- MgPtGa (P63/mmc, no. 194): DFT-PBEsol calculated band gap 0.00 eV
- Ti3PtAu2 (P4/mmm): hybrid DFT (HSE06) calculated band gap 0.00 eV
- LaZrO2N (Pnma, no. 62): hybrid DFT (HSE06) calculated band gap 2.84 eV [measured: band gap = 2.8 eV]
- InGa3N4 (P3m1, no. 156): HSE12 calculated band gap 2.25 eV [measured: InGa3N4 (alloy, P63mc): band gap = 2.55 eV (film, 105 nm, 295 K, optical transmission)]